Simulation summary

Formula & Space group & System & Method & Remark & Result & observed \\
\hline
rock salt tantalum carbide & - & at 4 GPa & r2SCAN meta-GGA & - & V/N 11 A^3/atom & TaC (Fm-3m) at ambient pressure: volume = 11.04 Å³/atom (diffraction) \\
Ba$_{2}$PI & R-3m & - & PET-OMat-S+D3(BJ) (machine-learned potential) & without LO-TO splitting & maximum zone-center phonon frequency (no LO-TO splitting) 207 cm⁻¹ & - \\
HoOF & R-3m & - & a learned potential, harmonic, on a structure that the potential relaxed and DFT didn't & - & wavenumber of the lowest-lying q = 0 optical phonon computed with an ML potential (negative for an unstable mode) 27 cm⁻¹; ML-potential frequency of the top Gamma-point phonon excluding the LO shift 547 cm⁻¹; lowest cell-doubling zone-boundary phonon frequency (MLIP, imaginary modes shown as negative) -3 cm⁻¹; highest phonon frequency from a machine-learned interatomic potential 590 cm⁻¹ & - \\
Rb$_{2}$SBr$_{6}$ & Fm-3m & - & r²SCAN+rVV10 & - & net magnetization 0.0 μ_B/atom & - \\